Computed values

AlLaPd2 (Pnma, no. 62); r²SCAN; magnetization M: 0.00 μ_B/atom
As2GdPt2Sr (P-3m1, no. 164); r²SCAN; formation energy from the elements: -1.27 eV atom⁻¹
GaPtZr (F-43m, no. 216); r²SCAN; computed band gap: 0.00 eV
CuLiS3Zr (Cmc2_1, no. 36); r²SCAN+rVV10; average volume per atom: 18.4 Å³/atom
Au2Bi (Fd-3m); GGA-PBE; ρ_calc: 15.16 g/cm³; energy relative to the most stable decomposition products: -40 meV per atom; cohesive energy: 2.93 eV atom⁻¹; DOS at the Fermi level: 0.22 per eV per atom; vs experimental value: density 15.891 g/cm³ (maldonite, Cu2Mg type, 298 K, X-ray density)
Bi9In9Pb2 (Pmm2, no. 25); r²SCAN; ρ_calc: 7.09 g/cm³; energy relative to the most stable decomposition products: 29 meV per atom; cohesive energy: 2.44 eV atom⁻¹; DOS at the Fermi level: 0.09 per eV per atom
AgPt (P6_3/mmc, no. 194); r²SCAN; formation energy from the elements: -0.07 eV atom⁻¹
Zr3InN (Pm-3m); GGA-PBEsol; average volume per atom: 17.8 Å³/atom
half-Heusler MgPdSb; r²SCAN; average volume per atom: 20.8 Å³/atom
BiCaNa (F-43m, no. 216); r²SCAN+rVV10; ρ_calc: 4.37 g/cm³; energy relative to the most stable decomposition products: 27 meV per atom; cohesive energy: 2.78 eV atom⁻¹
ordered Ba0.5Sr0.5O (P4/mmm, no. 123); r²SCAN; ρ_calc: 5.51 g/cm³; energy relative to the most stable decomposition products: 30 meV per atom; cohesive energy: 5.22 eV atom⁻¹
AuGeLu (P6_3mc, no. 186); linear response in PBEsol; dimensionless e-ph coupling constant: 0.16
CdPd2Y (Fm-3m, no. 225); GGA-PBEsol; ρ_calc: 9.28 g/cm³; DOS at the Fermi level: 0.51 per eV per atom
CaC2-type yttrium dicarbide, under uniaxial strain of -2% in the [001] direction; r²SCAN; N(E) within ~0.2 eV of EF: 0.236 states/eV per atom; average electron speed at the Fermi level: 9.915 10⁵ m/s; direction-averaged Drude plasma frequency: 7.115 eV; unscreened plasma energy in the basal plane: 6.435 eV; free-carrier plasma energy in the c direction: 8.309 eV; ⟨ρλ⟩ (orientational average): 10.44 10⁻¹⁶ Ω m²
Li5N3Ni3 (P-62m, no. 189), wavelength: 633, thickness: 10; GGA-PBE; minimum plasma energy over polarizations: 1.19 eV; width of the transparency window above the lowest plasmon: 0.27 eV; optical reflectivity at a wavelength of 633 nm: 47 %; quasi-static Q_LSPR (−ε1/ε2) at 633 nm: 0.29; CIELAB L*: 74; a*: -1
rock-salt SrS (Fm-3m), at 2 GPa; GGA-PBE; average volume per atom: 26.7 Å³/atom; vs experimental value: SrS (Fm-3m) at ambient pressure: volume 27.27 Å³/atom (diffraction)